Simulation summary

| Formula | Space group | Method | Average volume per atom [A^3/atom] | observed |
|---|---|---|---|---|
| CsPbI2Br | No. 62 | MS2 | 45 | CsPbI2Br (P21/m): volume = 48.16 Å³/atom (295 K, diffraction) |
| TaOBr3 | C2/m | r2SCAN+rVV10 | 26 | - |
| IrPt3Rh4 | R-3m | HSE | 14 | - |
| ScTi3Fe8 | No. 160 | r²SCAN | 14 | - |